DFT results

According to DFT-r2SCAN, Cu2SiTe3 (Cc) has an aa component of the lattice thermal conductivity tensor at 300 K (BTE with r2SCAN force constants) of 6.45 W/(m K), a κ_L along b at 300 K (r2SCAN, phonon BTE) of 6.12 W/(m K), a κ_L,c(300 K) from DFT (r2SCAN) + phonon BTE of 6.30 W/(m K), a phonon mean free path at 50% cumulative lattice thermal conductivity at 300 K (BTE, r2SCAN) of 123.4 nm, a mean κ_lat at 300 K with no phonon–isotope scattering (r2SCAN phonon BTE) of 6.35 W/(m K) and a four-phonon scattering fraction for heat-carrying modes at 300 K from the Boltzmann transport equation with r2SCAN of 12.0 %.
According to r2SCAN+SOC, hole carriers in C12H24MgO2 (P-1) (remark: The holes are so heavy that they may hop rather than move in bands, which the calculation assumes) has a thermoelectric power (TEP) at 900 K with doping of 1e+18 per cubic centimetre of 725 μV/K, a thermoelectric power (TEP) at 900 K with doping of 1e+19 per cubic centimetre of 527 μV/K, a thermoelectric power (TEP) at 900 K with doping of 1e+20 per cubic centimetre of 327 μV/K and a thermoelectric power (TEP) at 900 K with doping of 1e+21 per cubic centimetre of 126 μV/K.
At the DFT-r2SCAN level, TaNi9As2 (P4/mmm) shows a calculated E_g of 0.0 eV.
At the DFT-r2SCAN level, NiIrCuGa (F-43m) shows a plasma energy ħω_p of 5.21 eV, a root-mean-square Fermi velocity of 5.37 ×10⁵ m/s and a ρ_0λ product of 12.1 ×10⁻¹⁶ Ω m².
At the DFT-PBEsol level, Al6As5N (P31m) shows an empirically predicted hardness H_V of 6.515 GPa, a longitudinal sound speed in the polycrystalline material of 6.116 km s⁻¹, an aggregate shear-wave velocity V_S of 3.372 km s⁻¹ and a Debye temperature (elastic) of 411.7 K.
At the r2SCAN+U level, Na2NiF5 (C2/c) (remark: without LO-TO splitting) shows a top zone-centre optical mode of 618 cm-1.
At the r2SCAN+U level, FeIn2SnO6 (P1) shows an E_hull of 27 meV per atom, a mass density of 6.80 g cm⁻³ and a formation energy per atom including spin-orbit coupling of -1.818 eV per atom.
According to r2SCAN+rVV10, Cs3LuAs2 (Ibam) has an unsigned quadrupole coupling constant (QCC) of As of 35.9 MHz and a highest-frequency As NQR line of 18.0 MHz.
At the r2SCAN+rVV10 level, NiMnSe2 (P4/mmm) shows an ε″ (interband, 3 eV) of 7.4 and an ε″ (interband, 5 eV) of 7.7.
At the DFT-r2SCAN level, Fe3TiN4 (I-42m) shows a bulk modulus K of 171 GPa.
Measurements on MgMnGe (P4/nmm) find a volume of 17.14 Å³/atom (diffraction). According to DFT-r2SCAN, MgMnGe (Pnma) has a mean atomic volume of 20 Å3/atom.
At the DFT-r2SCAN level, a random solid solution of Ba0.75Sr0.25Bi2Ta2O9 (I4/mmm) (remark: The cell didn't keep the structure that is given, since the atoms of one kind of site moved 0.51 Å together, so its values are those of a distorted form) shows a mean atomic volume of 14 Å3/atom.
According to DD-r2SCANH, rhombohedral perovskite KNbO3 has a calculated E_g of 4.2 eV.
At the DFT-r2SCAN level, SrMnRhP2 (I-4m2) shows a C11 of 156 GPa, a C12 of 42.8 GPa, a C13 of 51.7 GPa, a C33 of 90.0 GPa, a C44 of 32.6 GPa and a C66 of 54.4 GPa.
At the r2SCAN+rVV10 level, Gd2Te3 (Pnma) shows an electron effective mass m_e* along the b direction of 0.38 m_e, an electron mass parallel to the c-axis of 0.43 m_e and an electron effective mass along a of 0.53 m_e.
According to r2SCAN+rVV10, Th2Ga2Te (R-3m) has an average interband ε₂ between 800 and 2500 nm of 25.